First-principles data

rock-salt CaTe [Fm-3m] by diffusion Monte Carlo on cohesion (with LDA's fixed nodes) => diffusion Monte Carlo cohesive energy 4.06 eV atom⁻¹ [experiment: cohesive energy = 662 kJ/mol (heats of formation)]
zirconium gallium selenide (ZrGaSe) [#129] by DFT (LDA) => average DOS within approximately ±0.2 eV of the Fermi level 0.516 states/eV per atom
copper cobalt tin sulfide (Cu2CoSn3S8) [#166] by DFT (r2SCAN) (remark: has imaginary modes) => wavenumber of the most imaginary phonon mode -65 cm^-1
GeOSe [#81] by r2SCAN + SOC => hole-band spin splitting 0.00 meV, valence-band spin-splitting strength αv 0.08 eV Å, conduction-electron spin splitting 0.00 meV
C16H14Br2CuN2O4 [C2/c] by hybrid DFT (HSE06) => magnitude of the largest Cu magnetic moment within atomic spheres 0.71 Bohr magnetons
intermetallic La2PdAgZn4 [#38] by DFT (r2SCAN) => product of resistivity and electron mean free path along the least favourable axis 25.0 ×10⁻¹⁶ Ω m²
yttrium molybdenum nitride (YMoN3) [#40] by hybrid DFT (HSE06) => average volume per atom 14.5 Å3/atom
cesium lithium vanadium oxide (Cs2LiVO4) [#36], at a temperature of 300 K by DFT (r2SCAN) => κL along a in a single 100 nm grain 1.3 W/(m K), lattice thermal conductivity κL of an individual 100 nm crystallite along the b axis 0.58 W/(m K), intragranular κ_lat along the c axis (grain size 100 nm) 0.87 W/(m K)
intermetallic Zr2NiAl3 [#166] by DFT (r2SCAN) => magnetic moment 0.00 μ_B/atom
ZnCu2SiTe2S2 [#5] by PBEsol, with the gap widened to HSE06's => ion-clamped dielectric constant (Eg increased to the HSE06 value) 8.1, static dielectric constant ε0 with a scissor correction to the HSE06 gap 10.7
Zn7V3O19SH3 [#186] by DFT (r2SCAN) => CBM effective mass 9.80 m_e
LuFe6Ge6 [P6/mmm] by DFT (r2SCAN) => average QTAIM atomic volume of Lu 13.6 Å³, average QTAIM atomic volume of Fe 11.6 Å³, average QTAIM atomic volume of Ge 16.6 Å³
L12 Ni3Sn [Pm-3m] by RPA@r2SCAN => formation enthalpy -0.21 eV atom⁻¹ [experiment: Ni3Sn (P63/mmc): formation enthalpy = -93.8 kJ/mol]
non-crystalline B-Mo-W-Si (31 at.% Mo, 19 at.% W and 10 at.% Si, balance B) by DFT (r2SCAN) (remark: a learned potential made the glass) => dens. 10.1 g/cm³
cubic ZnS, Ag substitutional on Zn next to a Cl substitutional on S (Ag(Zn)–Cl(S)) by DFT (r2SCAN) => E_bind (positive = bound) for (Ag(Zn)–Cl(S))• formed from Ag(Zn)× + Cl(S)• 0.36 eV, E_bind (positive = bound) for (Ag(Zn)–Cl(S))× formed from Ag(Zn)′ + Cl(S)• 0.73 eV
hafnium phosphide (Hf2P) [#140] by DFT (r2SCAN) => formation enthalpy -1.04 eV atom⁻¹